Simulation summary

When C5H5N3O (P-1) (at 2 GPa) is calculated with HSE06+D3(BJ), the volume is 8.5 Å³/atom. In the lab, C5H5N3O (P-1) at ambient pressure shows a volume of 9.55 Å³/atom (10 K, diffraction).
When Ba4CaTe5 (R-3m) (-1.5% (0001) biaxial strain) is calculated with PBEsol, the volume is 39.0 Å³/atom.
When GaHoO3 (Pnma) is calculated with r²SCAN, the volume is 10.9 Å³/atom.
When IrPb (Cmcm) is calculated with r²SCAN, the volume is 21.0 Å³/atom. In experiments on IrPb (P63/mmc), the volume is 19.21 Å³/atom (diffraction).
We ran r²SCAN on Al3Rh4Zr (R-3m) and found that its volume is 14.4 Å³/atom.
We ran optB88-vdW on HfZr4S3Se7 (P3m1) and found that its volume is 25.0 Å³/atom.
We ran r²SCAN on MgZr5Sn3 (P63/mcm) and found that its volume is 21.9 Å³/atom.
We ran r²SCAN on CsGdO3Zn (Cmcm) and found that its volume is 18.6 Å³/atom.
When C10H14MnN8O2 (P-1) is calculated with r²SCAN+rVV10, the volume is 9.8 Å³/atom. In experiments on it, the volume is 10.47 Å³/atom (123 K, diffraction).
When TaHfW2 (Fm-3m) is calculated with r²SCAN, the volume is 17.5 Å³/atom.
We ran r²SCAN on Al2GaIn3P6 (Cm) and found that its volume is 22.9 Å³/atom.
We ran r²SCAN+D4 on Al3BN4 (P-43m) (+1% biaxial strain in the (110) plane) and found that its volume is 9.3 Å³/atom.
We ran r²SCAN on AgSc2Zr (P4/mmm) and found that its volume is 21.9 Å³/atom.
When Cs3FO4S (P-43m) is calculated with PBEsol, the volume is 22.7 Å³/atom.
We ran PBEsol on GeIr2NbSiTi (P-6m2) (2/2 SL) and found that its volume is 14.7 Å³/atom.
When AlB8InP6Sb4 (Pm) is calculated with PET-OMat-S (machine-learned potential), the volume is 16.5 Å³/atom.